compound & space group & case & functional & remark & result & lab value \\
\hline
Mn5Co3 & P4/mmm & - & r²SCAN & - & theoretical density 7.68 g/cm³; E_hull (compound itself excluded from the hull) 78 meV atom⁻¹; energy of cohesion 3.93 eV per atom; density of states at the Fermi level 0.55 per eV per atom & - \\
Ta4AuGaC2 & P-6m2 & - & r²SCAN & - & absorptive part of the interband relative permittivity at 3 eV 16; absorptive part of the interband relative permittivity at 5 eV 8.8 & - \\
C6H12N2PdS4 & P-1 & P = 6 GPa & HSE06+BSE & - & first bright exciton energy E_X 2.744 eV & - \\
CrPt6In & P4/mmm & neutral C in an interstitial position, 32-atom supercell & HSE & - & density of states within about 0.4 eV of the Fermi energy 0.513 states/eV per atom; spin polarization near the Fermi level 16.26 %; max. atomic spin moment m_s 3.313 μ_B & - \\
CaZnOSe & P6_3mc & (21-30) surface plane & r²SCAN & - & surface energy γ 0.65 J/m² & - \\
K2CdCrCl6 & P21/c & - & r²SCAN+U+rVV10 & - & E above hull 25 meV atom⁻¹; theoretical density 3.02 g/cm³ & - \\
C16H14N2O4Pb & C2/c & (010) surface plane, outermost layer 2 H, subsurface 2 H and C2N2, from the bulk band edges & r²SCAN+rVV10 & - & surface electron affinity (EA) 2.95 eV & - \\
double perovskite Ca2FeOsO6 & P21/c & (010) surface, 11.0 Å film & r²SCAN & doubtful: the run may have ended in a false, metastable or unconverged electronic or spin state & total magnetic moment per atom 0.70 Bohr magnetons per atom & - \\
Y2CmN3 & P-3m1 & - & r²SCAN & - & real part of the dielectric function at 633 nm 6.7; absorptive part ε_2 of the complex permittivity for 633 nm light 5.4 & - \\
AgTaO3 & Pm-3m & on the lattice of KTaO3 & PET-OMat-S (machine-learned potential) & - & bulk elastic modulus 186 GPa & - \\
AgGaTe2 & I-42d & - & LDA & - & average volume per atom 29.0 Å³/atom & volume 29.51 Å³/atom (diffraction) \\
film of P4_2/mnm IrO2(110) on I-42m V3S(110) & - & - & r²SCAN+rVV10 & - & work per unit area to separate the interface into two free surfaces 3.84 J/m²; shortest distance across the interface 1.94 Å; contact potential 2.46 eV & - \\